With DFT (r2SCAN), we obtain for La2Zn4GaAl3 (space group P-4m2) (remark: metallic, and in good metals electrons carry most of the heat) a bulk-to-shear modulus ratio of 1.60, a longitudinal sound velocity vL of 4.95 km s⁻¹, a vt of 2.89 km s⁻¹, a mean sound speed of 3.20 km s⁻¹, a Debye temperature θD of 352 K and a minimum lattice contribution to the thermal conductivity of 0.81 W/m-K.

Calculations on P-6m2 WN(0001) on Pnma SrV2O6(001) with r2SCAN+rVV10 (remark: this method failed a lab check: work of separation) yield a work of separation of 2.36 J/m^2.

With r2SCAN and r2SCAN+rVV10, we obtain for YAsS3 (space group Ama2) a largest ωLO among the polar modes of 374 1/cm.

With hybrid DFT (HSE06), we obtain for CsPt(SO4)2 (space group P-1) a theoretical lowest direct bandgap of 1.82 eV.

Calculations on Ag2CdO4 (space group I41/amd) (at 300 K) with DFT (r2SCAN) yield a median group speed of heat-carrying modes in the direction of poorest heat conduction of 1.3 km s⁻¹ and a median heat-carrier lifetime in the least thermally conductive direction of 49 ps.

Calculations on Zr6CuBi2 (space group P-62m) with DFT (r2SCAN) yield a ρλ along the worst axis of 49.0 ×10⁻¹⁶ Ω m².

Calculations on Bi2VO5 (space group Ama2) with DFT (r2SCAN) yield a Curie–Weiss temperature of 60 K.

As measured, Pt3In (Pm-3m) has a volume of 15.86 Å³/atom (diffraction). Calculations on Pt3In (space group Cmmm) with HSEsol+SOC yield a volume per atom of 15.8 Å³/atom.